TiAuAl2 in P4/mmm, no. 123 by HSE06 hybrid DFT => calculated energy band gap 0.00 eV
K2Tb2US6 in C2/m, no. 12 by r²SCAN+rVV10 (remark: 4f levels left out) => calculated energy band gap 0.96 eV
GeClF in P1 by HSE06 hybrid DFT => calculated energy band gap 5.17 eV
langbeinite-type Tl2Mg2Mo3O12 by HSE06 hybrid DFT => calculated energy band gap 5.23 eV
ordered Si0.5Ge0.5O2 in P1, no. 1, external pressure of 2 GPa by HSE06 hybrid DFT => calculated energy band gap 6.51 eV
Ti2RhC(11-20) surface in R-3m, no. 166, 7.4 Å thick film by r2SCAN meta-GGA => calculated energy band gap 0.00 eV
LiTlGa2Cl8 in R-3, no. 148 by HSE06 hybrid DFT => calculated energy band gap 6.21 eV
ZrS2 in P63mc by LDA (VWN) => calculated energy band gap 0.86 eV; vs measured: ZrS2 (1T, P-3m1): band gap = 1.7 eV
CoCu3 in Cmcm, no. 63, 90° spiral magnetic order by HSE06 hybrid DFT => calculated energy band gap 0.00 eV
YPaGe2O8 in I-4m2, no. 119 by r2SCAN meta-GGA => calculated energy band gap 3.58 eV
Na3NdEr2Te6 in C2/m by HSE06 hybrid DFT (remark: 4f levels left out) => calculated energy band gap 1.77 eV
Ir2Sb3N in P2_1, no. 4 by HSE06 hybrid DFT => calculated energy band gap 0.00 eV
ordered Hf0.5Zr0.5Ag4 in C2/m, no. 12 by HSE06 hybrid DFT => calculated energy band gap 0.00 eV
Ga4AlBP4Sb2 in Cm, on the lattice of Ga4AlBAs4Sb2 by GGA-PBEsol => calculated energy band gap 0.45 eV
Co3Al in Pmmn by HSE06 hybrid DFT => calculated energy band gap 0.00 eV
MgAg2GeSe4 in C2 by sX-LDA => calculated energy band gap 1.42 eV
KMnTiCl6 in C2/c, no. 15 by HSE06 hybrid DFT => calculated energy band gap 2.72 eV
Ce2MnRuSi2 in P-4m2, no. 115 by GGA-PBEsol => calculated energy band gap 0.00 eV
Cs3HTe in Pm-3m, no. 221 by HSE06 hybrid DFT => calculated energy band gap 3.18 eV
BeGa2SiN4 in I-4, no. 82 by an optimally tuned hybrid with spin-orbit coupling => calculated energy band gap 5.26 eV
SrCaAuGa in R3m, no. 160, in the SrCaRhGa lattice by HISS+SOC => calculated energy band gap 0.00 eV
CsH in Pm-3m, +3% biaxial strain in the (111) plane, other dimensions held by GGA-PBEsol => calculated energy band gap 2.44 eV; vs measured: CsH (Fm-3m): band gap = 4.4 eV (at zero pressure)
TaAsO4 in P21/c by DD-r²SCANH with spin-orbit coupling => calculated energy band gap 5.17 eV
SrBi2O4 in C2/m, no. 12 by DD-RSH-CAM with spin-orbit coupling => calculated energy band gap 4.44 eV